r2SCAN+rVV10 run on C16H21AlClN in P-1 finished: mh* (17° from c) = 3.3 m_0, m* of holes at 18° from the normal to (100) = 8.2 m_0, hole effective mass at 14° from the normal to the ac plane = 17 m_0
r2SCAN run on Hf3Zr2Rh3 in Immm finished: CIELAB lightness L* = 80, a* coordinate in CIELAB color space = 1, CIELAB b* = 10, chroma C* = 10
r2SCAN run on Cr9FeB6 in I4/m finished: G-modulus = 199 GPa, E = 467 GPa, Poisson ratio = 0.17, crystallographic density Dx = 6.71 g/cc, bulk modulus = 239 GPa, universal anisotropy = 0.09
r2SCAN run on SrAs2O6 in P63/mcm, (10-10) slab, terminated by a half layer of SrO2, with As beneath, from the bulk band edges finished: surface electron affinity = 3.0 eV
HSE06 run on SrAgBi in P63mc finished: V/N = 30 A^3/atom [experiment: SrAgBi (P63/mmc): volume = 29.10 Å³/atom (diffraction)]
r2SCAN run on In3Ga in P4/mmm finished: Drude plasma frequency = 10.25 eV, √⟨v_F²⟩ = 15.5 ×10⁵ m/s, electrical resistivity times electron MFP = 7.50 ×10⁻¹⁶ Ω m², lowest Drude plasma frequency = 10.18 eV, maximum Drude plasma frequency = 10.39 eV, ρλ along the most favorable axis = 7.45 ×10⁻¹⁶ Ω m²
r2SCAN run on Bi4Ti3O12 in C2/m finished: elastic modulus c11 = 208 GPa, elastic modulus c12 = 51.6 GPa, elastic modulus c13 = 58.5 GPa, elastic modulus c22 = 228 GPa, elastic modulus c23 = 67.6 GPa, elastic modulus c33 = 132 GPa
r2SCAN with HSE06 band edges run on Ca4AsPO in I4mm, substitutional neodymium impurity at the calcium site, site 2a at 0 0 0.35, in the growth that favours it most finished: defect formation energy at the valence band maximum (q = +1) = -1.14 eV, defect formation energy at the valence band maximum (q = 0) = 0.81 eV, defect formation energy at the valence band maximum (q = -1) = 3.08 eV
r2SCAN run on Y3Ir in Cmcm finished: formation energy per atom = -0.6 eV atom⁻¹
r2SCAN run on Zr2C (dizirconium carbide) in R-3m (remark: doubtful: two programs disagree under PBEsol) finished: mean nearest-neighbour (NN) spacing = 2.300 Å
r2SCAN run on SrMgAg2 in Pnma finished: G-modulus = 15 GPa, E = 39 GPa
r2SCAN run on Ba3Ag3In in Cmcm finished: CIELAB lightness L* = 83, a* coordinate in CIELAB color space = -3, CIELAB b* = 9, chroma C* = 10
r2SCAN+rVV10 run on Rb2PBr5 in I4mm finished: rubidium electric field gradient (Vzz) = -0.90 ×10²¹ V/m², η of the EFG at Rb = 0.82, modulus of the rubidium nuclear quadrupole coupling e²Qq/h = 2.90 MHz, max. NQR freq. (Rb) = 1.61 MHz, phosphorus electric field gradient (Vzz) = -4.12 ×10²¹ V/m², η of the EFG at P = 0.00
r2SCAN+rVV10 run on cubic potassium hexabromoplatinate(IV) finished: energy above the hull (EAH) = 0.0 meV per atom, E_coh = 3.02 eV atom⁻¹, crystallographic density Dx = 4.67 g/cc, formation energy with SOC = -1.141 eV atom⁻¹ [experiment: density = 4.66 g/cm³, formation enthalpy = -1040 kJ/mol, or -1.198 eV/atom (single crystal, 298 K)]
r2SCAN+rVV10 shifted to the HSE06 gap run on C22H10F6 in P21/c finished: computed blueshift of the absorption onset from the bandgap = 0.00 eV, direct absorption edge (α = 10 μm⁻¹) = 3.15 eV, α_dir(589 nm) = 0.00 per μm, ideal solar conversion efficiency of a 0.5 micron thick PV cell without phonon-assisted absorption = 2.6 %
r2SCAN run on D022 vanadium trialuminide in I4/mmm finished: B0 = 132 GPa
r2SCAN run on GaSb (001) contacted by TiSi finished: specific interface energy γi = 1.16 J/m^2
r2SCAN+rVV10 run on Fm-3m ErAs(100) on P63/mmc Ru(0001) finished: W_sep = 2.66 J/m^2, smallest cross-interface atomic separation = 2.51 Å, contact potential difference = -1.06 eV
r2SCAN run on La2IrAl8 in P4/mmm finished: V/N = 20 A^3/atom
r2SCAN+rVV10 with HSE06 band edges run on P63/mmc AuSn(10-10) on P4/nmm CaHI(001) (remark: this method failed a lab check: a barrier's change between two metals on one substrate) finished: n-type barrier height = 1.42 eV, p-type barrier height = 2.50 eV
r2SCAN+DMFT at 600 K, paramagnetic run on Bi3Ru3O11 in Pn-3 finished: ratio of the DMFT effective mass to the band mass = 1.50, maximum instantaneous local moment along a single axis (DMFT) = 1.63 μ_B, DMFT long-time local moment along one axis in the paramagnetic state, maximum over sites = 0.43 μ_B, PM-state E_gap (DMFT) = 0.0 eV
PET-OMAD-S (machine-learned potential) run on InAlBSb3 in Pmn21 finished: isotropic shear modulus μ (Hill approximation) = 28.27 GPa, Young's modulus E in the Hill approximation = 72.67 GPa, Poisson's ratio (Voigt–Reuss–Hill average) = 0.285, Vickers hardness predicted by an empirical model = 4.268 GPa, polycrystalline longitudinal elastic wave velocity vl = 4.152 km/s, transverse elastic wave velocity in the polycrystal = 2.276 km/s
r2SCAN run on SrRuIr2Ga4 in R-3m finished: imaginary part of the interband dielectric function at 3 eV = 12, imaginary part of the interband dielectric function at 5 eV = 5.4
r2SCAN run on YScSb in P4/nmm finished: mean-field transition temperature TMF = 155 K, TCW = 155 K, spin-wave bandwidth = 659 meV
HSE12s run on CaZnP in C2/m finished: lowest ω_opt(Γ) (< 0 if imaginary) = 124.3 cm⁻¹
r2SCAN run on YScO3 (yttrium scandate) in R-3, (01-12) slab, O-terminated, with O and Y beneath, from the bulk band edges finished: surface electron affinity = 0.4 eV
HSE06 run on TiSiO4 (titanium orthosilicate) in P21/c finished: lattice parameter a = 5.194 Å, b-axis length = 4.380 Å, cell length c = 5.153 Å, crystallographic density Dx = 4.321 g/cc, mean nearest-neighbour (NN) spacing = 1.792 Å, conventional-cell β = 113.4 °
r2SCAN run on ordered Hf0.5Zr0.5As in P-6m2 finished: V/N = 20 A^3/atom
HSE06 + SOC run on InSbTe2 in R3m finished: undoped a-axis Seebeck coefficient at room temperature = 12 uV/K, undoped a-axis Seebeck coefficient at 600 K = 38 uV/K, undoped a-axis Seebeck coefficient at 900 K = 33 uV/K, Sc (undoped, 300 K) = -45 uV/K, Sc (undoped, 600 K) = -42 uV/K, Sc (undoped, 900 K) = -48 uV/K
r2SCAN run on Hg2In3 in I4/mmm finished: second-highest principal plasma energy divided by the highest = 1, flat-surface absorptance averaged over the solar spectrum = 13 %, light transmittance τv of a layer of thickness 10 nm under daylight illumination = 18 %, −ε′/ε″ (633 nm) = 1.52, reflectance at 633 nm = 82 %, reflectivity difference ΔR between polarisations at λ = 633 nm = 2 points
r2SCAN run on Ta2CSe in P-3m1, (0001) slab finished: vacuum work function = 4.8 eV
vdW-DF3-opt1 run on spinel ZnGa2O4 in Fd-3m, Se substituting for Zn, 1 in 4 finished: substitutional energy = 4.7 eV